DFT results

Task: estimate the r2SCAN+rVV10 result for C6H3I3 [P212121, #19].
Answer: average volume per atom 18.3 A^3/atom
In the lab, it shows a volume of 18.62 Å³/atom (161 K, diffraction).

Q: What does r²SCAN give for W2TiTa [Pmma, #51] (2/2 SL)?
A: The average volume per atom is 16.4 A^3/atom.

Q: What does r²SCAN give for La2Pt4AuAl3 [P-4m2]?
A: The color coordinate L* is 76, the CIELAB a* is 5, the colour coordinate b* is 10 and the chroma C* is 11.

Q: What does r²SCAN give for Ba2Sr5Zn [Pbam]?
A: The net magnetic moment μ is 0.10 μB per atom.

Q: What does DD-RSH-CAM give for Sb on Ge's site in Bi2GeO5 [Cmc21]?
A: The (+/-) CTL above the VBM is 2.86 eV and the (+/-) CTL below the CBM is 2.02 eV.

Task: estimate the rev-vdW-DF2 result for magnesium gallium selenide [R-3m, #166].
Answer: average volume per atom 24.6 A^3/atom

Task: estimate the mTASK result for SnTiZrS6 [P3m1, #156] (uniaxial strain ε = +1% along [11-20]) (remark: doubtful: the differences between the cells may be largely numerical noise or rounding).
Answer: calculated band gap E_g 1.23 eV

Task: estimate the PBEsol+DMFT result for a (1 1 0)-oriented surface of Ga4CoRh3 [P4/mmm, #123] (slab thickness = 4.2 Å).
Answer: highest long-lived on-site d-electron moment in the paramagnetic (PM) phase 1.150 μ_B, largest equal-time local magnetic moment of any d shell 1.669 μ_B and effective mass enhancement 2.756

Task: estimate the GGA-PBEsol result for SnPb2S3 [Pmmn, #59].
Answer: a-axis length 4.126 Å, b 12.39 Å, c 5.882 Å, mass density 6.950 g/cc, avg. NN distance r_NN 2.843 Å and smallest interatomic separation 2.749 Å

Q: What does r²SCAN give for Zn2La5Te [I4/mcm, #140]?
A: The (ρλ)_max (worst transport axis) is 42.8 ×10⁻¹⁶ Ω m² and the current spin polarization is 17 %.

Q: What does r²SCAN give for MnYSiN [P4/nmm, #129]?
A: The Y 4d partial density of states at the Fermi level per eV per Y atom is 0.27, the Mn 3d partial density of states at the Fermi level per eV per Mn atom is 0.95, the Si 3p partial density of states at the Fermi level per eV per Si atom is 0.24 and the N 2p partial density of states at the Fermi level per eV per N atom is 0.11.

Q: What does r2SCAN+rVV10 give for cuprite Cu2O(111) grown on trigonal Mg3Nb6O11(0001)?
A: The separation work is 1.63 J/m², the shortest interatomic distance across the interface is 1.90 Å and the interface dipole is 1.11 eV.